Calculated properties

compound & space group & case & method & result \\
\hline
In$_{2}$SiTe & I-42d & - & r²SCAN & powder d 163 pm/V; largest d with pump and harmonic polarised alike 223 pm/V; Miller ratio 0.128 pm/V \\
GaPt$_{6}$Ca$_{2}$B & R-3m & - & r²SCAN & field gradient Vzz (Ca) 1.11 ×10²¹ V/m²; field gradient's asymmetry (Ca) 0.00; quadrupole coupling size (Ca) 1.09 MHz; highest NQR line (Ca) 0.234 MHz; field gradient Vzz (Ga) -12.0 ×10²¹ V/m²; field gradient's asymmetry (Ga) 0.00 \\
Sr3Cu4Zn2 & C2/m & - & r²SCAN & states at the Fermi level per eV per atom of its element (Sr 4d) 0.76; states at the Fermi level per eV per atom of its element (Cu 3d) 0.082; states at the Fermi level per eV per atom of its element (Zn 3d) 0.008 \\
P21/m HfSe3(101) on P4/nmm WO3(001), fit 2 & - & - & r2SCAN+rVV10 & work of separation 0.299 J/m²; shortest distance across 2.30 Å; interface dipole -1.07 eV \\
Zr$_{6}$P$_{2}$N & C2/m & - & r²SCAN & interband ε2 (3 eV) 13; interband ε2 (5 eV) 9.6 \\
CdCa$_{2}$IBr$_{5}$ & Cm & - & r2SCAN+D3(BJ) & shortest distance from Cd to its first shell of neighbours 2.820 Å; longest distance from Cd to its first shell of neighbours 2.950 Å \\
SnZnSeO$_{6}$ & P312 & - & HSE06 & calculated smallest direct gap 3.032 eV \\
α-beryllium chloride & Ibam & $\mathrm{V_{Cl}}$ defect & r2SCAN+rVV10 with HSE06 band edges & emission width at 300 K (hole capture at charge 0) 0.88 eV \\
Zn$_{2}$CuCa$_{2}$P$_{3}$ & P6$_{3}$/mmc & - & DD-r2SCANH with spin-orbit coupling & calculated band gap 0.89 eV \\
Rh$_{2}$NiV & P4/mmm & - & r²SCAN & reflectance (450 nm) 70 %; reflectance (550 nm) 71 %; reflectance (633 nm) 72 %; reflectance (650 nm) 72 % \\
ordered Mg$_{0.8}$Zn$_{0.2}$O & I4/m & - & a hybrid's calculation of manganese's light (HSE06 ΔSCF on r2SCAN+U's structure, scaled to measurement) & energy of Mn²⁺'s emission 1.65 eV \\
zirconium nitride (100) on a Hf$_{3}$Si$_{2}$(100) substrate & - & - & r2SCAN+rVV10 & work of separation 2.69 J/m²; shortest distance across 2.23 Å; contact potential -1.31 eV \\